First-principles data

Q: What does DFT (PBEsol) give for tetragonal MnRh4 (space group #87) (remark: not the ground state)?
A: The volume per atom is 13 A^3/atom.

Q: What does rev-vdW-DF2 give for cyclododecasulfur (S)?
A: The volume per atom is 25 A^3/atom.
When it is measured, the volume is 26.05 Å³/atom (diffraction).

Q: What does r2SCAN with HSE06 band edges give for interstitial H in ilmenite-type ZnSnO3 (space group R-3) (in the growth that favours it most)?
A: The formation energy ΔEf with the Fermi level at the center of the bandgap is -0.35 eV.

Q: What does r2SCAN with spin–orbit coupling give for trigonal AgMo2O8Sc (space group #164)?
A: The spin splitting of the valence band is 0.00 meV, the valence-band spin-splitting coefficient α is 0.00 eV Å, the conduction-band spin splitting is 0.00 meV and the SOC-induced spin-splitting parameter α (conduction band) is 0.00 eV Å.

Task: estimate the r2SCAN meta-GGA result for tetragonal CIn2Ti4 (space group #141) (remark: metallic, and in good metals electrons carry most of the heat).
Answer: ratio of bulk to shear moduli (K/G) 1.73, longitudinal wave velocity 6.03 km/s, vt 3.44 km/s, Debye-averaged speed of sound 3.83 km/s, Debye temperature 449 K and minimum lattice thermal conductivity 1.1 W/mK

Task: estimate the r2SCAN meta-GGA result for orthorhombic Ge3LiSr2 (space group #69).
Answer: incompressibility 44 GPa

Q: What does HSE03 give for tetragonal HfIn8Ta3 (space group #139) (remark: doubtful)?
A: The mixing enthalpy with respect to P4/mmm HfIn2 and P4/mmm TaIn2 is -2.427 meV per atom.

Task: estimate the HSE06 hybrid DFT result for BaGeTeO6 (space group P312).
Answer: computed E_gap 5.1 eV

Q: What does HSE06 with spin–orbit coupling give for holes in monoclinic B2Ba2O6Sr (space group #12)?
A: The Seebeck coefficient α for a doping density of 1e+18/cm³ at 300 K is 676 μV K⁻¹, the Seebeck coefficient α for a doping density of 1e+19/cm³ at 300 K is 478 μV K⁻¹, the Seebeck coefficient α for a doping density of 1e+20/cm³ at 300 K is 282 μV K⁻¹ and the Seebeck coefficient α for a doping density of 1e+21/cm³ at 300 K is 117 μV K⁻¹.

Task: estimate the r2SCAN+rVV10 with HSE06 band edges result for nitrogen incorporated on the silicon sublattice in monoclinic GaPSiSr2 (space group #11) (in the growth environment that most promotes this defect).
Answer: formation energy in the +1 charge state with the Fermi level at the valence band maximum 3.01 eV, formation energy in the 0 charge state with the Fermi level at the valence band maximum 3.30 eV and formation energy in the -1 charge state with the Fermi level at the valence band maximum 3.60 eV

Q: What does r2SCAN+D3(BJ) give for trigonal MoNbSSe3 (space group #156)?
A: The heat of formation is -0.9 eV/atom.

Q: What does r2SCAN+rVV10 give for the P6_3/mmc MoS2(0001)/C2/c Nb2O5(100) interface?
A: The ideal work of separation is 0.39 J m-2, the shortest distance across the interface is 2.98 Å and the interfacial dipole energy is -0.30 eV.

Q: What does HSE06, on the structure from r2SCANh give for orthorhombic Ca3In2O6 (space group #26)?
A: The electronic contribution to the relative permittivity at the HSE06 level is 3.69.

Q: What does r2SCAN+rVV10 give for the P4/mmm BaNb4O6(001)/P-6m2 WN(10-10) interface?
A: The ideal work of separation is 2.60 J m-2, the shortest distance across the interface is 2.17 Å and the Φ(film) − Φ(substrate) is -2.31 eV.

Q: What does r2SCAN meta-GGA give for tetragonal AsP2Pd7 (space group #139)?
A: The imaginary part of the interband dielectric function at 3 eV is 12 and the imaginary part of the interband dielectric function at 5 eV is 6.8.

Task: estimate the DFT (PBEsol) result for a neutral copper interstitial in hexagonal AlCu2Hf (space group #194) (relative to the pure elements, supercell of 32 atoms).
Answer: E_form 0.3 eV

Q: What does r2SCAN+U give for cubic MgO2V (space group #227) (temp. 600 K)?
A: The cubic-to-harmonic force ratio in percent at classical thermal displacements is 21 and the Γ_4ph as a percentage of Γ_total for heat-carrying phonons is 10.

Q: What does HSE06+D3(BJ) give for Sn3GeS2Se6 (space group P3m1) (+2.4% uniaxial strain along [1-100], other dimensions held)?
A: The computed direct gap Eg,dir is 1.094 eV.

Task: estimate the r2SCAN meta-GGA result for Sr2CdO3 (space group Imm2) (remark: doubtful).
Answer: harmonic mean of the directional hole effective masses 1.332 m₀

Q: What does r2SCAN+rVV10 with HSE06 band edges give for Sb on Se's site in GaSe2 (space group P1) (site 1a at 0.4 0.49 0.43)?
A: The (+/0) thermodynamic transition level above the valence band edge is 0.76 eV, the (+/0) thermodynamic transition level below the conduction band edge is 0.84 eV, the (0/-) thermodynamic transition level above the valence band edge is 1.00 eV and the (0/-) thermodynamic transition level below the conduction band edge is 0.60 eV.

Q: What does RPA@r2SCAN give for trigonal HfIr2Sc2 (space group #164)?
A: The heat of formation is -0.9 eV/atom.

Q: What does r2SCAN with spin–orbit coupling give for electrons in tetragonal Cd4O5Zn (space group #79) (remark: The undoped crystal's own electrons and holes change the coefficient by 10 μV/K or more up to 10¹⁸ per cm³ at 300 K, up to 10¹⁹ at 600 K and up to 10¹⁹ at 900 K, and the second set's often at heavier doping and lower temperature too. Those values hang on the gap, and on giving electrons and holes the same relaxation time. r2SCAN usually makes a gap too narrow. HSE06 gives these bands a gap of 1.05 eV)?
A: The (S²σ/τ)_max at T = 600 K subject to abs(S) ≥ 100 μV/K is 4.0 ×10¹⁰ W/(m K² s).

Q: What does r2SCAN meta-GGA give for Y4Zn5Ge6 (space group Cmc21)?
A: The Y 4d projected DOS at the Fermi level (states/eV per Y atom) is 0.12, the Zn 3d projected DOS at the Fermi level (states/eV per Zn atom) is 0.004, the Ge 4s projected DOS at the Fermi level (states/eV per Ge atom) is 0.007 and the Ge 4p projected DOS at the Fermi level (states/eV per Ge atom) is 0.088.

Q: What does r2SCAN meta-GGA give for CaAg3Zn2 (space group Cmcm)?
A: The volume-normalised absorption cross-section of a small spherical particle in water over 400–700 nm is 21 μm²/μm³ and the volume-normalised absorption cross-section of a small spherical particle in water over 700–1350 nm is 3.5 μm²/μm³.